EuCu5 (P6/mmm): calculated and measured properties

Resistivity at 300 K. Calculations give 11 μΩ cm with PBEsol. Experiment gives 10 μΩ cm (single crystal, along c, 295 K, current along [0001]).

Band gap. Calculations give 0.00 eV with r2SCAN. Measurements give 0 eV (metallic, no gap).

Net moment. Calculations give 1.207 μB/atom with r2SCAN. In the lab it is 1.167 μB (saturation moment per atom, single crystal, 2 K, saturation magnetisation).